First-principles data

PBEsol gives Fr2RbBiH2F4 (I4/mmm) (remark: without LO-TO splitting) a highest-frequency Γ mode without LO–TO splitting of 1240 1/cm.

r2SCAN predicts that BaZnOSe (Cmcm) (remark: without LO-TO splitting) has a highest-frequency Γ mode without LO–TO splitting of 596 1/cm.

r2SCANh gives wurtzite ZnO (P63mc) (remark: without LO-TO splitting) a highest-frequency Γ mode without LO–TO splitting of 557 1/cm. As measured, it has a highest zone-centre phonon of 551.7 cm⁻¹ (single crystal, 10 K, inelastic neutron scattering).

r2SCAN+rVV10 gives SrLaCuSe₃ (Cmcm, orthorhombic) (remark: without LO-TO splitting) a highest-frequency Γ mode without LO–TO splitting of 191 1/cm.

HSE06 gives BaZrCu (P4/nmm, tetragonal) (remark: without LO-TO splitting) a highest-frequency Γ mode without LO–TO splitting of 161 1/cm.

r2SCAN+U gives Na₂FeF₅ (C2/c, monoclinic) (remark: without LO-TO splitting) a highest-frequency Γ mode without LO–TO splitting of 539 1/cm.

PBEsol gives CrB-type ScSi (Cmcm, orthorhombic) (-3% strain applied along the [010] axis) (remark: without LO-TO splitting) a highest-frequency Γ mode without LO–TO splitting of 415 1/cm.

PET-OMat-S+D3(BJ) (machine-learned potential) gives Ga₇As₄Sb₃ (R3m, rhombohedral) (remark: without LO-TO splitting) a highest-frequency Γ mode without LO–TO splitting of 262 1/cm.

PET-OMAD-S (machine-learned potential) gives Ni₂CuAl (Pmmm, orthorhombic) (remark: without LO-TO splitting) a highest-frequency Γ mode without LO–TO splitting of 337 1/cm.

r2SCAN predicts that KScO₂ (P4/nmm, tetragonal) (remark: without LO-TO splitting) has a highest-frequency Γ mode without LO–TO splitting of 780 1/cm.

PBEsol gives cubic BAs (F-43m) (+5.4% shear strain between [110] and [001]) (remark: without LO-TO splitting) a highest-frequency Γ mode without LO–TO splitting of 715 1/cm. Experiment gives unstrained BAs (zinc blende, F-43m) a highest zone-centre phonon of 698 cm⁻¹ (single crystal, 294 K, Raman spectroscopy).

PET-OMat-S (machine-learned potential) predicts that K₃In₂Cl₅ (I4/mmm, tetragonal) (remark: without LO-TO splitting) has a highest-frequency Γ mode without LO–TO splitting of 164 1/cm.

rVV10 gives C10H9IN2O (P-1) (remark: without LO-TO splitting) a highest-frequency Γ mode without LO–TO splitting of 3195 1/cm.

BEEF-vdW gives cubic antiperovskite Sr₃GeO (with the lattice vectors of Sr₃SnO) (remark: without LO-TO splitting) a highest-frequency Γ mode without LO–TO splitting of 239 1/cm.

LDA predicts that TaRh₂Ni (P4/mmm, tetragonal) (remark: without LO-TO splitting) has a highest-frequency Γ mode without LO–TO splitting of 241 1/cm.

SevenNet-l3i5 (machine-learned potential) predicts that Rb₂LiAlF₆ (P3̄m1, trigonal) (remark: without LO-TO splitting) has a highest-frequency Γ mode without LO–TO splitting of 643 1/cm.